Calculated properties

| compound | symmetry | functional | cell volume per atom [Å3/atom] | measured |
|---|---|---|---|---|
| triclinic C10H8Cl2N2S2Si | P-1, no. 2 | r²SCAN+rVV10 | 12.3 | - |
| rhombohedral RbHoSe2 | R-3m, no. 166 | r²SCAN+rVV10 | 29.7 | volume = 29.92 Å³/atom (273 K, diffraction) |
| tetragonal NaInTe2 | I4/mcm, no. 140 | PBEsol | 30.2 | volume = 31.53 Å³/atom (diffraction) |
| tetragonal silicon ditelluride | I4/mcm, no. 140 | HSE06+D3 | 39.1 | - |